Simulation summary

HSE06+SOC predicts that holes in BaHCl (P4/nmm) has a thermoelectric power at 300 K and a carrier density of 1e+18 cm⁻³ of 666 uV/K, a thermoelectric power at 300 K and a carrier density of 1e+19 cm⁻³ of 468 uV/K, a thermoelectric power at 300 K and a carrier density of 1e+20 cm⁻³ of 273 uV/K and a thermoelectric power at 300 K and a carrier density of 1e+21 cm⁻³ of 106 uV/K.
r2SCAN+rVV10 predicts that a film of tetragonal AlInP₂(112) [zincblende (110)] on trigonal SrZn₂As₂(101̄1) has an ideal work of separation (W_sep) of 0.671 J m⁻², a shortest nearest-neighbour distance across the interface of 2.36 Å and an interfacial dipole of 1.11 eV.
r2SCAN+rVV10 gives ScCsP₂S₇ (C2) an electron effective mass of 0.88 m_0.
r2SCAN+rVV10 gives Hg₃MgSe₄ (P4̄3m) a splitting of the top two valence bands of 0.00 eV.
HSE06 hybrid DFT predicts that ThCe₂Na₃Se₆ (C2/m) has a computed energy gap of 0.00 eV.
r2SCAN meta-GGA predicts that LaOSe (Cmce) has a frequency of the strongest IR mode of 265 1/cm, an integrated IR intensity (strongest peak) of 649 km/mol, an IR intensity summed over all modes of 2046 km/mol and a highest LO frequency of the IR-active modes of 487 1/cm.
HSE06 hybrid DFT predicts that the (031) surface of AuV2S4 (Imm2) (ending in V over S and S, from the bulk band edges) has a surface ionization energy of 6.09 eV.
r2SCAN+rVV10 gives CaInSn2Te4 (P2/m) a computed energy gap of 0.00 eV.
HSE06 hybrid DFT predicts that MgHgTe2 (P3m1) has a computed direct gap E_g,dir of 0.995 eV.
r2SCAN meta-GGA predicts that In₄AuPdEu₂ (Amm2) has a V_zz at the Pd nucleus of 4.29 ×10²¹ V/m², an EFG asymmetry (Pd) of 0.61, an abs(C_Q) for Pd of 68.5 MHz and a Pd NQR frequency ν_NQR (highest line) of 19.3 MHz.
r2SCAN+rVV10 gives cubic CsSrCl3 (Pm-3m) a bulk elastic modulus of 25 GPa.
r2SCAN+U gives PbFeO(BO3) (Pnma) (at 300 K) a phononic part of the thermal conductivity for heat flow along the crystallographic a axis of 2.1 W/m-K, a κ_ph ∥ b of 4.0 W/m-K and a phonon thermal conductivity parallel to c of 2.8 W/m-K.
r2SCAN meta-GGA gives La5PdAg2 (Pbam) a 450 nm reflectance of 47 %, a 550 nm reflectance of 60 %, a 633 nm reflectance of 64 % and a 650 nm reflectance of 64 %.
r2SCAN meta-GGA predicts that CoTiB (P6̄2m) has a bulk elastic modulus of 251 GPa.
r2SCAN with HSE06 band edges gives a F-on-O substitution (F_O) in monoclinic aluminum orthoniobate (Wyckoff 4i, x = 0.14, y = 0, z = 0.03, growth conditions giving the defect its lowest formation energy) an energy of defect formation with the Fermi level at the gap centre of -0.71 eV.
DD-RSH-CAM gives interstitial H (Hᵢ) in Y₃LuO₆ (C2) a transition level ε(+/-) measured from the VBM of 4.52 eV and a transition level ε(+/-) measured down from the CBM of 2.51 eV.
r2SCAN+rVV10 predicts that BiAgO₂ (P2₁/m) has an average Bader volume of Ag of 20.6 Å3, an average Bader volume of Bi of 19.6 Å3 and an average Bader volume of O of 13.4 Å3.
r2SCAN+D3(BJ) gives TiZrV2Se8 (P2/m) (at 1 GPa) a volume per atom of 21.4 Å^3/atom.
r2SCAN+U gives CrZnNaO₄ (I4̄) a saturation magnetic polarisation J_s of 0.11 T.
r2SCAN meta-GGA predicts that Al₂Ta₃Si₄ (C2) has a V_zz at the Al nucleus of -2.12 ×10²¹ V/m², an EFG asymmetry (Al) of 0.03, an abs(C_Q) for Al of 7.52 MHz and an Al NQR frequency ν_NQR (highest line) of 2.26 MHz.
r2SCAN meta-GGA gives Al₃Ba₃N₅ (P2₁3) a formation energy of -1.05 eV/atom.
r2SCAN meta-GGA gives BiZn₄Ag₈ (I4/mmm) a formation energy of -0.01 eV/atom.
r2SCAN meta-GGA gives Mg2NiRuSb2 (Ibam) a 450 nm reflectance of 35 %, a 550 nm reflectance of 33 %, a 633 nm reflectance of 35 % and a 650 nm reflectance of 36 %.
r2SCAN+U predicts that Ni₂O₅S (C2/m) has a largest local moment of 1.69 μB, a saturation magnetic polarisation J_s of 0.00 T and a FM stabilisation energy against the most favourable competing order of -1 meV per magnetic atom.
r2SCAN meta-GGA predicts that D024 Pd₃Ti (P6₃/mmc) has a position of the reflectivity dip of 470 nm and a reflectance R(λ_dip) of 62 %.
DFT-LDA predicts that PbHgS₂ (P4̄m2) (remark: without LO-TO splitting) has a top zone-centre optical mode of 275 1/cm.
MACE-MPA-0 (machine-learned potential) predicts that Cu₅Pd₄ (I4/mmm) has a volume per atom of 13.7 Å^3/atom.
r2SCAN meta-GGA predicts that the (001) surface of Zr3Ga (Pmma) has a surface energy of 1.40 J m⁻².
r2SCAN meta-GGA predicts that RuAsTe (P21/c) (at 300 K) has a median mean free path (MFP) of heat-conducting phonons of 83 nm, a median phonon group velocity (heat-carrying modes) of 2.8 km s⁻¹ and a κ-weighted median phonon relaxation time of 29 ps.
DFT (PBEsol) predicts that InLiRbCsH₆ (P3m1) has a Θ_D (elastic) of 236.0 K.
r2SCAN-L gives NaGe3P3 (Pmc21) a volume per atom of 22.7 Å^3/atom. In experiments on it, the volume is 22.51 Å³/atom (93 K, diffraction).
r2SCAN meta-GGA gives Cu₃Sr₂O₄Br₂ (I4/mmm) a convex hull distance ΔE_hull of 10 meV per atom, a cohesive energy (E_coh) of 4.33 eV/atom and a density of 4.86 g/cm3.